NiSi2 in Fm-3m, at 4 GPa
functional: GFN1-xTB (tight binding)
cell volume per atom: 14.4 Å^3/atom
lab value: NiSi2 (Fm-3m) at ambient pressure: volume 13.17 Å³/atom (diffraction)

PbSn3Te4 in Pm-3m
functional: r2SCAN meta-GGA
density ρ: 6.75 g/cm³
energy relative to the most stable decomposition products: 8 meV/atom
cohesive energy of the solid: 3.03 eV/atom

OsNaRb2O6 in Imm2
functional: r2SCAN meta-GGA
density ρ: 5.18 g/cm³
cohesive energy of the solid: 4.19 eV/atom

TaSiC2 in R3m
functional: DFT (PBEsol)
density of states within about 0.2 eV of the Fermi energy: 0.383 states/eV per atom
⟨v_F⟩: 3.751 10⁵ m/s
Hill-averaged shear modulus G_H: 92.66 GPa
E_VRH: 242.2 GPa
elastic tensor component C11: 400.6 GPa
elastic tensor component C12: 122.9 GPa